Computed values

We ran hybrid DFT (HSE06) on Rb2ZrBr6 in Fm-3m and found that its formation energy from the elements is -1.85 eV/atom. When CoAu2AgIn in P3m1 is calculated with PET-OMat-S (machine-learned potential), the formation energy from the elements is 0.12 eV/atom. When perovskite CaTiO3 in Pnma is calculated with DFT (r2SCAN), the formation energy from the elements is -3.46 eV/atom. In the lab, it shows a formation enthalpy of -1661 kJ/mol, or -3.4423 eV/atom (perovskite, 298.15 K). When ordered MgZr0.5Ti0.5 in P4mm is calculated with DFT (r2SCAN), the formation energy from the elements is 0.02 eV/atom. When Sr6ZnIn3 in P21/m is calculated with DFT (r2SCAN), the formation energy from the elements is -0.37 eV/atom. When Mg2GeO4 in Fd-3m is calculated with DFT-PBEsol, the formation energy from the elements is -2.45 eV/atom. We ran DFT (r2SCAN) on Ti5ZnSb3 in P63/mcm and found that its formation energy from the elements is -0.58 eV/atom. When La2ZnNiS5 in Ima2 is calculated with r2SCAN+rVV10, the formation energy from the elements is -1.66 eV/atom. We ran DFT (r2SCAN) on YAuO2 in R-3m and found that its formation energy from the elements is -2.44 eV/atom. We ran DFT (r2SCAN) on a random alloy of Zn0.938Pt0.062O in P63mc (remark: The cell didn't keep the structure that is given, since its atoms moved up to 1.2 Å from their sites, so its values are those of a distorted form) and found that its formation energy from the elements is -1.50 eV/atom. When monoclinic YO(OH) is calculated with DFT (r2SCAN), the formation energy from the elements is -2.87 eV/atom. We ran DFT (r2SCAN) on LiGaSnF6 in P312 and found that its formation energy from the elements is -2.79 eV/atom. When Ba2Cu2STe2 in C2/m is calculated with MS2 (remark: doubtful: it includes the strain energy of another functional's geometry), the formation energy from the elements is -1.16 eV/atom. When ScRh4Ga3 in R-3m is calculated with hybrid DFT (HSE06), the formation energy from the elements is -1.10 eV/atom. When Rb2(OH)I in P21/m is calculated with r2SCAN+rVV10, the formation energy from the elements is -1.55 eV/atom. When Pd5Cu4 in I4/mmm is calculated with hybrid DFT (HSE06), the formation energy from the elements is -0.16 eV/atom. When UCoGe in P63/mmc is calculated with DFT (LDA), the formation energy from the elements is -0.29 eV/atom. We ran DFT (r2SCAN) on La6ZnIn2 in P-62m and found that its formation energy from the elements is -0.37 eV/atom. When CsYW2O8 in P-3m1 is calculated with DFT (r2SCAN), the formation energy from the elements is -2.74 eV/atom. We ran DFT (r2SCAN) on Ca2Ga2Al5 in P4/mmm and found that its formation energy from the elements is -0.26 eV/atom. We ran DFT (r2SCAN) on Zn3Ga in Pm-3m and found that its formation energy from the elements is 0.07 eV/atom. We ran r2SCAN+U on LiNiRhF6 in P42nm and found that its formation energy from the elements is -2.31 eV/atom. We ran RPBE on hexagonal GeO2 and found that its formation energy from the elements is -1.47 eV/atom. When it is measured, the formation enthalpy is -550 kJ/mol (298 K, thermochemical tables). We ran r2SCAN+rVV10 on In6Br5Cl in Immm and found that its formation energy from the elements is -0.73 eV/atom.